Calculated properties

| Crystal | Space group | System | Theory | Remark | Result | observed |
|---|---|---|---|---|---|---|
| 2D heterostructure GeS/HfS2 | - | - | r2SCAN+rVV10 with HSE06 band edges | this method failed a lab check: barrier for holes | hole barrier from HfS2 into GeS -1.23 eV | - |
| NaCaB5O9 | P2_1/c | - | HSE06 | - | computed E_g^dir 7.28 eV; computed energy gap including spin-orbit interaction 7.28 eV | - |
| orthorhombic TlF (100) on top of B1 CdO (100) | - | - | r2SCAN+rVV10 | - | ideal work of separation (W_sep) 0.458 J/m^2; minimum atom–atom distance between film and substrate 3.13 Å; interface dipole 0.0135 eV | - |
| SrGa4Al2 | Immm | - | r²SCAN | - | ε_1 at 633 nm 3.5; imaginary relative permittivity (2nk) at 633 nm 36 | - |
| Si (111)/Yb interface | - | - | r2SCAN with HSE06 band edges | - | n-type Schottky barrier height 0.327 eV; p-type Schottky barrier height 0.792 eV | Yb on Si: Schottky barrier for holes 0.64 eV ((100) face, p-type, polycrystalline contact, I-V) |
| cubic ZrB12 (111) deposited on rhombohedral Al4C3 (0001) | - | - | r2SCAN+rVV10 with HSE06 band edges | this method failed a lab check: a barrier's change between two metals on one substrate | n-type Schottky barrier height 0.97 eV; p-type Schottky barrier height 1.17 eV | - |
| PrSmCl3 | C2/m | - | r2SCAN+rVV10 | 4f levels left out | computed E_g^dir 0.73 eV | - |
| Sr4YSe5 | I4/m | - | r2SCAN+rVV10 | - | Drude plasma frequency 2.61 eV; root-mean-square Fermi velocity 5.32 ×10⁵ m/s; bulk resistivity × electron mean free path 40.0 ×10⁻¹⁶ Ω m²; minimum plasma frequency 2.43 eV; plasma frequency along the direction where it is highest 2.92 eV; ρλ along the most favorable axis 32.7 ×10⁻¹⁶ Ω m² | - |
| CaB5O8(OH)·H2O | P21/c | O vacancy, site 4e at 0.39 0.67 0.28 | r2SCAN+rVV10 with HSE06 band edges | further charges may be stable | transition level ε(+2/0) measured from the VBM 1.72 eV; transition level ε(+2/0) measured down from the CBM 5.61 eV | - |
| Y6Al2C | Fm-3m | spin-orbit: if heavy | linear response in r2SCAN | - | λ 0.44 | - |
| Hf3Co2 | C2/m | - | r²SCAN | - | hafnium 5d occupation number per atom 3.1; barycentre of the filled part of the Hf 5d band referenced to the Fermi energy -2.15 eV; cobalt 3d occupation number per atom 7.9; barycentre of the filled part of the Co 3d band referenced to the Fermi energy -2.08 eV | - |
| dicalcium silicate | P2_1/m | - | r²SCAN | - | bulk modulus 80 GPa | Ca2SiO4 (P21/c): bulk modulus 103 GPa (powder) |